Computed values

formula  symmetry  system  theory  remark  result  experiment
Nb3W  Fm-3m  -  PET-MAD-S 1.6 (machine-learned potential)  -  lowest Γ-point phonon frequency excluding acoustic modes (imaginary reported as negative) 125.1 cm-1  -
A15 Cr₃Pt  -  at 1.5 GPa  DFT (PBEsol)  -  lowest Γ-point phonon frequency excluding acoustic modes (imaginary reported as negative) 87.40 cm-1  -
Pb3CdS2Se2  R3m  -1.5% uniaxial strain along [11-20]  HSE06 hybrid DFT  -  lowest Γ-point phonon frequency excluding acoustic modes (imaginary reported as negative) 26.01 cm-1  -
ZnHgPb₂O₆  No. 146  -  r2SCAN meta-GGA  -  lowest Γ-point phonon frequency excluding acoustic modes (imaginary reported as negative) 53.72 cm-1  -
WCuNi2  I-4m2  on the lattice of WPtNi2  DFT (PBEsol)  -  lowest Γ-point phonon frequency excluding acoustic modes (imaginary reported as negative) 144.5 cm-1  -
CrNi6Sb  P4/mmm  -  DFT (PBEsol)  -  lowest Γ-point phonon frequency excluding acoustic modes (imaginary reported as negative) 119.2 cm-1  -
Cd₂Mg₂SSe₃  No. 156  -  DFT (PBEsol)  -  lowest Γ-point phonon frequency excluding acoustic modes (imaginary reported as negative) 30.97 cm-1  -
C₄H₆Cl₁₀Si₄  No. 2  at 2 GPa  rVV10  -  lowest Γ-point phonon frequency excluding acoustic modes (imaginary reported as negative) 58.08 cm-1  -
rock-salt BaO  Fm-3m  -1.2% biaxial strain in the (001) plane  r2SCAN meta-GGA  -  lowest Γ-point phonon frequency excluding acoustic modes (imaginary reported as negative) 61.94 cm-1; mean high-frequency relative permittivity 3.892; zero-frequency electronic refractive index (directional average) 1.973; birefringence Δn (ne − no) -0.014  unstrained BaO (Fm-3m): electronic permittivity 3.83, refractive index 1.98 (at 589 nm, made by fusion)
dimagnesium silicate (Mg₂SiO₄)  No. 36  at 5 GPa  r2SCAN meta-GGA  -  lowest Γ-point phonon frequency excluding acoustic modes (imaginary reported as negative) 108.2 cm-1; mean high-frequency relative permittivity 3.068; zero-frequency electronic refractive index (directional average) 1.752  Mg2SiO4 (olivine) at ambient pressure: refractive index 1.651 (at 589 nm, mean index)
InSbF₆  No. 12  +0.75% shear strain between [100] and [010]  r2SCAN meta-GGA  doubtful: the cell may not be fully relaxed  lowest Γ-point phonon frequency excluding acoustic modes (imaginary reported as negative) -25.73 cm-1  -
Nb₈Ni₃Ru  No. 12  -  MACE-MPA-0 (machine-learned potential)  -  lowest Γ-point phonon frequency excluding acoustic modes (imaginary reported as negative) 56.02 cm-1  -